Calculated properties

a photodiode's simulation (drift-diffusion, with HSE06's gap and AMSET on r2SCAN's bands) run on orthorhombic PtGeS (Pca21, No. 29) finished: photodiode bandwidth = 6.15 GHz, bandwidth-efficiency product = 6.15 GHz, saturation current density = 938.0 A/cm², quantum efficiency at 355 nm = 100 %
DFT-r2SCAN run on hexagonal Sr3Zn2Al4 (P-6m2, No. 187) finished: states at the Fermi level = 0.51 per eV per atom
LC-ωPBE run on double perovskite Sr2CaWO6 (P21/c, No. 14), on the r2SCAN structure finished: computed band gap = 10.13 eV; vs experiment: band gap 3.51 eV (double perovskite, powder, optical gap quoted from earlier work)
RS-DDH run on triclinic ZnGa2S2TeSe (P1, No. 1), -0.8% uniaxial strain along [001] finished: computed smallest direct gap = 2.403 eV, median energy of the optical transitions = 6.022 eV
the RPA on formation and cohesion (on r2SCAN's orbitals) run on tetragonal KCu2As (I41/amd, No. 141) finished: formation energy by the RPA = -0.16 eV per atom
r2SCAN+rVV10 run on RbTbSe2 (R-3m) (remark: without LO-TO splitting) finished: highest zone-center phonon = 176 cm⁻¹
mBJ run on cubic NaBaTiBiO6 (F-43m, No. 216) finished: computed band gap = 1.48 eV
DFT-r2SCAN run on tetragonal ScRhInAl4 (P4/mmm, No. 123) finished: field gradient Vzz (In) = 5.65 ×10²¹ V/m², field gradient's asymmetry (In) = 0.00, quadrupole coupling size (In) = 106 MHz, highest NQR line (In) = 17.6 MHz, field gradient Vzz (Al) = 4.18 ×10²¹ V/m², field gradient's asymmetry (Al) = 0.59
DFT-PBEsol run on SrMoO3 (Imma), +1.5% uniaxial strain along [001], other dimensions held finished: energy relative to the unstrained cell = 2.630 meV/atom, uniaxial stress, positive in tension = 4.430 GPa
r2SCAN+U run on triclinic Cr2WF8 (P-1, No. 2), at 300 K finished: cubic forces at classical thermal displacements percent of harmonic = 20, four phonon percent of heat carrying phonons scattering = 16, tunnelling percent of conductivity = 18
DFT-r2SCAN run on Ba2Se5S (C2) finished: hole mass (harmonic mean over directions) = 0.670 m_e, highest zone-centre vibration of the computed cell = 370.9 cm⁻¹
DFT-HSE06 run on phenanthrene (C14H10) finished: computed band gap = 3.57 eV
DFT-r2SCAN run on trigonal Ca5Tm10H4O10F16 (P-3m1, No. 164) finished: shear modulus = 57 GPa, Young's modulus = 145 GPa
DFT-r2SCAN run on orthorhombic Ba4RhGa3 (Pmm2, No. 25) finished: mean Bader basin volume (Ba) = 33.2 Å³, mean Bader basin volume (Rh) = 35.7 Å³, mean Bader basin volume (Ga) = 33.8 Å³
DFT-HSE06 run on monoclinic ZnGaAlS2O2 (C2, No. 5) finished: computed band gap = 2.51 eV
DFT-PBEsol run on monoclinic AlGaTe3 (Cc, No. 9) (remark: without LO-TO splitting) finished: highest zone-center phonon = 331 cm⁻¹
PET-OMat-S (machine-learned potential) run on MgLi2SnSe3Te (Cm) finished: volume = 27.8 Å³ per atom
DFT-r2SCAN run on (110)-oriented cubic CaPd3O4 surface (Pm-3n, No. 223), Pd termination above PdO2 finished: work function = 4.33 eV
PBEsol+DMFT run on tetragonal AlRh (I41/amd, No. 141) finished: largest lasting moment of a d shell in the paramagnet = 0.098 μB, largest instantaneous moment of a d shell = 1.142 μB, mass enhancement of the quasiparticles = 1.139
DFT-r2SCAN run on (110)-oriented half-Heusler MnPtSb surface, MnPtSb termination above MnPtSb finished: moment within spheres of topmost atoms (Mn) = 4.22 μB
DFT-r2SCAN run on tetragonal Cr5Ge3 (I4/mcm, No. 140), at 300 K finished: frequency below which heat is carried (50%) = 73 cm-1, frequency below which heat is carried (90%) = 189 cm-1
DFT-r2SCAN run on Pb4SnS3Se2 (I4mm) finished: lowest optical phonon at the zone centre (negative if imaginary) = -32.61 cm⁻¹
r2SCAN+rVV10 run on monoclinic InSn3Se6 (P21/m, No. 11) finished: nearest neighbours (Sn–Se) = 2.53 Å, nearest neighbours (In–Se) = 2.83 Å
mBEEF run on hexagonal CaBi2HfO6 (P-6m2, No. 187) finished: median energy of the optical transitions = 5.976 eV
DFT-r2SCAN run on rhombohedral Sc2SiTe (R3m, No. 160) (remark: doubtful) finished: phonon-limited resistivity at 300 K = 35.4 μΩ cm
r2SCAN+SOC run on tetragonal Be2GeSiAs4 (I-4, No. 82), electrons (remark: The undoped crystal's own electrons and holes change the coefficient by 10 μV/K or more up to 10¹⁸ per cm³ at 900 K, and the second set's often at heavier doping and lower temperature too. Those values hang on the gap, and on giving electrons and holes the same relaxation time. r2SCAN usually makes a gap too narrow. HSE06 gives these bands a gap of 1.15 eV) finished: highest power factor over relaxation time (with a coefficient of at least 100 microvolt per K, 300 K) = 2.2 ×10¹⁰ W/(m K² s), highest power factor over relaxation time (with a coefficient of at least 100 microvolt per K, 600 K) = 6.1 ×10¹⁰ W/(m K² s)
DFT-r2SCAN run on MnFe14Zn (Cmmm) finished: quadrupole coupling size (Zn) = 1.36 MHz, highest NQR line (Zn) = 0.405 MHz
r2SCAN+SOC run on Bi2SnSe4 (R-3m) (remark: The undoped crystal's own electrons and holes change the coefficient by 10 μV/K or more up to 10¹⁹ per cm³ at 300 K, up to 10²⁰ at 600 K and up to 10²⁰ at 900 K, and the second set's often at heavier doping and lower temperature too. Those values hang on the gap, and on giving electrons and holes the same relaxation time. r2SCAN usually makes a gap too narrow. HSE06 gives these bands a gap of 0.20 eV) finished: undoped Seebeck coefficient (600 K) = 53 μV/K, undoped Seebeck coefficient (900 K) = 56 μV/K
r2SCAN+rVV10 with HSE06 band edges run on monoclinic Cd2Sn2SbP3 (C2, No. 5), Sb vacancy (VSb) (remark: further charges may be stable) finished: transition level above valence band (0/-1) = 0.24 eV, transition level below conduction band (0/-1) = 0.56 eV
r2SCAN+rVV10 shifted to the HSE06 gap run on rhombohedral CsBiIn2Br6 (R3, No. 146) finished: refractive index at 589 nm (across c) = 2.45, refractive index at 589 nm (along c) = 2.50
DFT-HSE06 run on tetragonal LaSCl (P4/nmm, No. 129) finished: computed band gap = 1.88 eV
DFT-r2SCAN run on rhombohedral Nb2V3Ge (R-3m, No. 166) finished: magnetic moment = 0.00 μB per atom